DFT results

Q: What does PBE give for Sn3 Zr5 (space group P6₃/mcm)?
A: The E_f is -0.57 eV atom⁻¹.
Experimentally, Sn3 Zr5 (P63/mcm) has a formation enthalpy of -570 kJ/mol.

Q: What does vdW-DF2 give for ordered Mg₀.₂Cd₀.₈Se₀.₄Te₀.₆ (space group R3m)?
A: The E_f is -0.63 eV atom⁻¹.

Task: estimate the r2SCAN-L result for La2InGaO6 (space group R-3) (remark: doubtful: the cell isn't fully relaxed).
Answer: E_f -2.79 eV atom⁻¹

Q: What does r2SCAN+U give for Li1 Mo2 O12 Y5 (space group Cm)?
A: The E_f is -3.24 eV atom⁻¹.

Task: estimate the MACE-MPA-0 (machine-learned potential) result for Ba1 Hf1 Pd2 Sb2 (space group P-3m1).
Answer: E_f -0.84 eV atom⁻¹

Task: estimate the MACE-MPA-0 (machine-learned potential) result for Al1 H1 O5 Se1 (space group C2/c).
Answer: E_f -1.61 eV atom⁻¹

Task: estimate the r2SCAN+rVV10 result for Cs2 P2 Se6 Sn1 (space group P2₁/c).
Answer: E_f -0.72 eV atom⁻¹

Q: What does r2SCAN+rVV10 give for C₅H₁₁N (space group P2₁/c)?
A: The E_f is -0.16 eV atom⁻¹.

Task: estimate the r²SCAN result for Au3 Nb1 (space group P4/mmm).
Answer: E_f -0.13 eV atom⁻¹

Q: What does r²SCAN give for Ag1 Ba1 F8 Pb2 (space group P-1)?
A: The E_f is -2.64 eV atom⁻¹.

Task: estimate the r2SCAN+rVV10 result for Ag1 Al2 Br8 Cs1 (space group P-3).
Answer: E_f -1.32 eV atom⁻¹

Task: estimate the PBEsol result for Bi1 Rh4 Sb3 Zr4 (space group P-43m).
Answer: E_f -0.95 eV atom⁻¹